Computed values

At the PBEsol+DMFT level, ReVS4 in Cm, no. 8 (at 4 gigapascals) shows an electronic specific heat coefficient of 6.288 mJ/(mol K²). According to PBEsol+DMFT, Ru12Al2Ga in I4/m has an electronic specific heat coefficient of 50.10 mJ/(mol K²). At the PBEsol+DMFT level, AlCu2Nb in Fm-3m, no. 225 shows an electronic specific heat coefficient of 6.820 mJ/(mol K²). According to PBEsol+DMFT, Sn2GaNiO6 in R3, no. 146 has an electronic specific heat coefficient of 7.35 mJ/(mol K²). According to PBEsol+DMFT, Ru2La2MgLiSi4 in C222, no. 21 (ε_biax = +3% in the (001) plane) has an electronic specific heat coefficient of 18.13 mJ/(mol K²). According to PBEsol+DMFT, Heusler GaRu2Ti in Fm-3m, no. 225 has an electronic specific heat coefficient of 9.220 mJ/(mol K²). According to PBEsol+DMFT, InCo3Sc2 in P63/mmc, no. 194 has an electronic specific heat coefficient of 30.846 mJ/(mol K²). At the PBEsol+DMFT level, Ga5CoY in P4/mmm, no. 123 shows an electronic specific heat coefficient of 4.795 mJ/(mol K²). Experiment gives it a Sommerfeld coefficient of 6.643 mJ/(mol K²) (from the heat capacity, on a single crystal).